Calculated properties

Calculations on SbCl4F (I-4) with an independent-particle absorption spectrum (r²SCAN+rVV10, shifted to HSE06's gap) yield a birefringence (λ = 589 nm) of 0.129, a refractive index n (λ = 589 nm) of 1.82 and a calculated energy of the absorption threshold above the fundamental gap of 0.23 eV.

With GGA-PBEsol, we obtain for VPd<sub>2</sub> (Immm, no. 71) (remark: without LO-TO splitting) an ω<sub>max</sub>(Γ) of 231 cm^-1.

With r²SCAN+rVV10, we obtain for marcasite ruthenium diphosphide a calculated minimum vertical gap between the valence and conduction bands of 1.13 eV.

With HSE06 hybrid DFT, we obtain for Cs<sub>2</sub>LiAgH<sub>4</sub> (F-43m, no. 216) a calculated band-gap energy of 4.1 eV.

With r2SCAN meta-GGA, we obtain for Ti<sub>2</sub>CO (R-3m, no. 166) a product of resistivity and electron mean free path, averaged over directions of 8.867 10⁻¹⁶ Ω m², an in-plane ρλ product of 6.816 10⁻¹⁶ Ω m², a ρλ product along [001] of 22.28 10⁻¹⁶ Ω m², a Poisson's ratio (Hill) of 0.246, a longitudinal sound speed in the polycrystalline material of 9.174 km/s and a S-wave velocity of the polycrystalline material of 5.324 km/s.

With GGA-PBEsol, we obtain for O3-NaScO<sub>2</sub> ((0001) plane strained biaxially by -1%) a hole effective mass m<sub>h</sub>* harmonically averaged over directions of 0.970 m0, a strain-induced change in total energy of 2.606 meV/atom and a mean in-plane stress σ<sub>∥</sub> (positive = tensile) of -3.406 GPa.

Calculations on KAgSc2O4 (P-3m1) (start: r²SCAN) with G0W0@r²SCAN yield a lowest direct QP gap from one-shot GW starting from r2SCAN of 4.73 eV and a ΔE<sub>g</sub> (direct minus fundamental, G0W0 from r²SCAN) of 0.23 eV.

Calculations on Hf<sub>3</sub>Ni<sub>2</sub>Sn<sub>3</sub> (Amm2, no. 38) with GGA-PBE yield a formation energy from the elements of -0.4 eV per atom.

With r²SCAN+rVV10, we obtain for La<sub>4</sub>AsO<sub>4</sub>I (P4/mmm, no. 123) a formation energy from the elements of -3.1 eV per atom.

Calculations on ordered In<sub>0.25</sub>Ga<sub>0.75</sub>P (P-4m2, no. 115) (lattice parameters set to InGa<sub>3</sub>As<sub>4</sub> values) with DFT-LDA yield a calculated minimum vertical band gap of 0.549 eV.

Calculations on LiThZn2Si2 (P-3m1) with GGA-PBE (remark: metallic, and in good metals electrons carry most of the heat) yield a Debye sound velocity of 2.88 km/s, a max. P-wave velocity V<sub>P</sub> over all directions of 5.29 km/s, a speed of the slowest acoustic mode in its slowest direction of 2.09 km/s, a longitudinal acoustic impedance of the polycrystalline aggregate of 30.7 MRayl and a minimum lattice thermal conductivity at room temperature (Cahill model) of 0.75 W/m-K.

As measured, unstrained GaAs (F-43m) has a highest zone-centre phonon of 267.5 cm⁻¹ (zone-centre TO phonon). With GGA-PBEsol, we obtain for zinc-blende gallium(III) arsenide (uniaxially strained by +1.2% along [110]) (remark: without LO-TO splitting) an ω<sub>max</sub>(Γ) of 263 cm^-1.